Calculated properties

formula; symmetry; system; theory; remark; result; experimental value
orthorhombic AgAlO₂; -; -; HSE06; -; "calculated widest band gap in the vicinity of the Fermi level 2.398 eV; calculated occupied-unoccupied gap 2.398 eV"; band gap 2.95 eV (orthorhombic β)
HfTi₂SiO₈; Cmm2, #35; neutral O vacancy (next to 1 Hf and 2 Ti), cell size N_atoms = 48; HISS; doubtful; calculated widest band gap in the vicinity of the Fermi level 2.568 eV; -
CaTlTeI; -; Se substituting for I in a sheet, 1 in 9; HISS; -; "calculated widest band gap in the vicinity of the Fermi level 2.031 eV; calculated occupied-unoccupied gap 1.073 eV; total spin moment per cell 1 μB; highest spin moment of any atom 0.626 μB"; -
Ba3SrTa2O9; P-3m1; Re substituting for Ta, 1 in 4; LC-ωPBE; doubtful: the moment doesn't fit the electron count, so bands are partly filled on this k-mesh; "calculated widest band gap in the vicinity of the Fermi level 2.875 eV; calculated occupied-unoccupied gap 0.000 eV; total spin moment per cell 1 μB; highest spin moment of any atom 0.907 μB"; -
LiNbO3-type ZnGeO₃; R3c, #161; Ag substituting for Zn, site fraction 1/14; r2SCAN; -; "calculated widest band gap in the vicinity of the Fermi level 1.450 eV; calculated occupied-unoccupied gap 0.000 eV"; -
SrGe₂O₅; P-1, #2; -; r2SCAN+rVV10; -; "calculated widest band gap in the vicinity of the Fermi level 3.264 eV; calculated occupied-unoccupied gap 3.264 eV"; -
wurtzite InP; -; -; PBEsol; -; "calculated widest band gap in the vicinity of the Fermi level 0.638 eV; calculated occupied-unoccupied gap 0.638 eV"; InP (P63mc): band gap 1.42 eV (nanostructure, 300 K, photoluminescence)
cinnabar-phase CdTe; -; Mn substituting for Cd, site fraction 1/12; B1WC; -; "calculated widest band gap in the vicinity of the Fermi level 0.794 eV; calculated occupied-unoccupied gap 0.794 eV; total spin moment per cell 5 μB; highest spin moment of any atom 4.426 μB"; undoped CdTe (F-43m): band gap 1.45 eV (bulk)
B-Nb₂O₅; C2/c, #15; -; DSH; -; "calculated widest band gap in the vicinity of the Fermi level 4.831 eV; calculated occupied-unoccupied gap 4.831 eV"; Nb2O5 (amorphous): band gap 3.4 eV
tetragonal BaMoO₄; -; Ga substituting for Mo, site fraction 1/8; HSE06; -; "calculated widest band gap in the vicinity of the Fermi level 2.815 eV; calculated occupied-unoccupied gap 0.823 eV; total spin moment per cell 3 μB; highest spin moment of any atom 0.652 μB"; undoped BaMoO4 (scheelite, I41/a): optical gap 4.5 eV (powder, ball-milled 5 h at 500 rpm, crystallite size 24 nm, UV-Vis absorption)
ZnGa₄GeN₆; Cm, #8; -; DD-r2SCANH; -; "calculated widest band gap in the vicinity of the Fermi level 3.133 eV; calculated occupied-unoccupied gap 3.133 eV"; -
CuGe₂P₃; Cc, #9; -; HSE06; -; "calculated widest band gap in the vicinity of the Fermi level 0.636 eV; calculated occupied-unoccupied gap 0.636 eV"; CuGe2P3 (phase not stated): band gap 0.9 eV (298 K)
Na₂AgTlF₆; R3, #146; -; PBEsol+D3; -; "calculated widest band gap in the vicinity of the Fermi level 1.630 eV; calculated occupied-unoccupied gap 0.904 eV"; -
Mg6SiO8; Fm-3m; neutral Si-on-Mg antisite, 60-atom cell; r2SCAN; -; "calculated widest band gap in the vicinity of the Fermi level 3.541 eV; calculated occupied-unoccupied gap 2.340 eV"; -
Ba2UCu2S5; C2/m; neutral Cu-on-S antisite (site 1 of 3), 30-atom cell; HISS; doubtful: the moment doesn't fit the electron count, so bands are partly filled on this k-mesh; "calculated widest band gap in the vicinity of the Fermi level 1.256 eV; calculated occupied-unoccupied gap 0.000 eV; total spin moment per cell 6.5 μB; highest spin moment of any atom 1.967 μB"; -
Pb₂Sn₂S₃Te; P-1, #2; neutral antisite S on the Pb sublattice, cell size N_atoms = 32; HSE12s; -; "calculated widest band gap in the vicinity of the Fermi level 0.594 eV; calculated occupied-unoccupied gap 0.594 eV"; -
AgPb₂ClBr₄; C2/m, #12; In substituting for Pb, site fraction 1/6; vdW-DF-cx; -; "calculated widest band gap in the vicinity of the Fermi level 1.184 eV; calculated occupied-unoccupied gap 0.075 eV"; -
ZnTiN2; I-42d; -; r2SCAN+D3(BJ)-ATM; -; "calculated widest band gap in the vicinity of the Fermi level 1.981 eV; calculated occupied-unoccupied gap 1.981 eV"; -
CrPO₅; Cc, #9; -; WC; -; "calculated widest band gap in the vicinity of the Fermi level 0.887 eV; calculated occupied-unoccupied gap 0.887 eV"; -
CdZnTe₂; Cm, #8; Hg substituting for Cd (site 3 of 4), Hg doping level: 12.5%; HSE06; -; "calculated widest band gap in the vicinity of the Fermi level 1.614 eV; calculated occupied-unoccupied gap 1.614 eV"; -
Sr₃Fe₃Si₂NbO₁₄; P321, #150; -; HISS; not the ground state; "calculated widest band gap in the vicinity of the Fermi level 4.651 eV; calculated occupied-unoccupied gap 4.651 eV; highest spin moment of any atom 4.078 μB"; ordered moment 3.87 μB (for Fe, 1.8 K, neutron powder diffraction)
HfPt₂S₃Se₃; -; ultrathin sheet; HSE06; -; "calculated widest band gap in the vicinity of the Fermi level 1.507 eV; calculated occupied-unoccupied gap 1.507 eV"; -
KReO4; I41/a; neutral O interstitial, 24-atom cell; r2SCAN; -; "calculated widest band gap in the vicinity of the Fermi level 3.296 eV; calculated occupied-unoccupied gap 3.296 eV"; -
Tl₂CN₂; P-1, #2; neutral antisite N on the C sublattice (site 2 of 2), cell size N_atoms = 30; r2SCAN; -; "calculated widest band gap in the vicinity of the Fermi level 1.797 eV; calculated occupied-unoccupied gap 0.000 eV"; -